{"compound": "MgHf2O5", "space_group": "Cmcm", "system": "Al on Mg's site", "method": "r2SCAN with HSE06 band edges", "remark": "further charges may be stable", "PL FWHM (300 K, hole capture, initial charge 0) [eV]": 0.73}
{"compound": "GeBiTe3", "space_group": "R-3", "method": "PET-OMat-S+D3(BJ) (machine-learned potential)", "wavenumber of the lowest-lying optical phonon at the Brillouin zone centre (negative if imaginary) [cm⁻¹]": 25.79}
{"compound": "lithium gallate (LiGaO₂)", "space_group": "Pna2₁", "system": "(1 1 0) slab, LiO-terminated, with Li beneath", "method": "r2SCAN", "filled surface-state position with respect to the VB maximum [eV]": 1.78, "lowest empty surface level below the bottom of the conduction band [eV]": 0.25, "mean in-plane tensile surface stress [N/m]": -0.5}
{"compound": "RhIr₆Pt", "space_group": "P4/mmm", "method": "r2SCAN", "bulk resistivity times mean free path along the axis where the product is largest [×10⁻¹⁶ Ω m²]": 5.04}
{"compound": "ScMg₂Ag", "space_group": "I4/mmm", "method": "r2SCAN", "ε′(633 nm)": -8.5, "ε_2 at 633 nm": 16}
{"compound": "gold(III) oxide (Au₂O₃)", "space_group": "Fdd2", "system": "Fe dopant on an Au site", "method": "r2SCAN with HSE06 band edges", "zero-phonon transition energy for electron capture by the q = +1 defect [eV]": 1.49, "d_FC (electron capture, initial charge state +1) [eV]": 0.42, "average vibrational quantum for electron capture by a centre of charge +1 [meV]": 52, "Huang–Rhys factor S (lower bound, electron capture, q = +1)": 8.1, "classical electron capture barrier for charge state +1 [eV]": 0.68, "PL peak position for radiative electron capture by the +1 charge state [eV]": 1.07}
{"compound": "tetradymite-type Sb2Te2Se", "space_group": "R-3m", "method": "BLYP", "remark": "it relaxed far from the starting structure", "a-axis lattice constant [angstrom]": 4.359, "length of lattice vector c [angstrom]": 49.791, "measured": "a = 4.188, c = 29.937 Å (302 K, diffraction)"}
{"compound": "Sc₁₁Nb₃O₂₄", "space_group": "P1", "method": "r2SCAN shifted to the HSE06 gap", "refractive index (589 nm, 27° from c)": 2.14, "index of refraction at 44° to the b-axis for a wavelength of 589 nm": 2.19, "refractive index for 589 nm light polarised at an angle of 33° to the a-axis": 2.19}